{"formula": "a-Si0.51K0.28B0.16Li0.05O1.42", "xc": "r2SCAN+rVV10", "remark": "a learned potential made the glass; the cells have voids", "compressional wave velocity [km/s]": 4.20, "transverse sound velocity [km/s]": 2.42}
{"formula": "CsBr2F", "sg": "P4/mmm", "xc": "HSE06+D3", "formation energy per atom [eV/atom]": -1.46}
{"formula": "MnN", "sg": "P63/mmc", "xc": "DFT (r2SCAN)", "bulk modulus B [GPa]": 197, "measured": "MnN (I4/mmm): bulk modulus = 173 GPa (powder, X-ray diffraction in a diamond anvil cell)"}
{"formula": "Ag3PO4", "sg": "Pmn21", "xc": "DFT (r2SCAN)", "mean atoms-in-molecules (AIM) basin volume for Ag [Å^3]": 18.8, "mean atoms-in-molecules (AIM) basin volume for P [Å^3]": 2.9, "mean atoms-in-molecules (AIM) basin volume for O [Å^3]": 13.3}
{"formula": "RuAl(110)/single-layer PtS2 contact", "xc": "r2SCAN+rVV10", "remark": "the sheet didn't stay whole", "ideal work of separation (unrelaxed) [J/m2]": 2.07, "interfacial separation d_int [Å]": 2.22, "contact work function [eV]": 4.86, "change in vacuum level upon adsorption of the 2D material [eV]": 0.453}
{"formula": "Bi(0001)–VB(111) interface", "xc": "r2SCAN+rVV10", "work of separation W_sep [J/m2]": 1.27, "work of adhesion (limited to the metal's work of cohesion) [J/m2]": 0.62, "contact angle (CA) [deg]": 0, "equilibrium interface separation deq [Å]": 2.11}
{"formula": "tetragonal Fe2Co2NiIrGa2", "sg": "P-4m2", "xc": "DFT (r2SCAN)", "bulk modulus B [GPa]": 197}
{"formula": "Sc4SbTe3", "sg": "P2/c", "xc": "hybrid DFT (HSE06)", "calculated band gap [eV]": 0.00}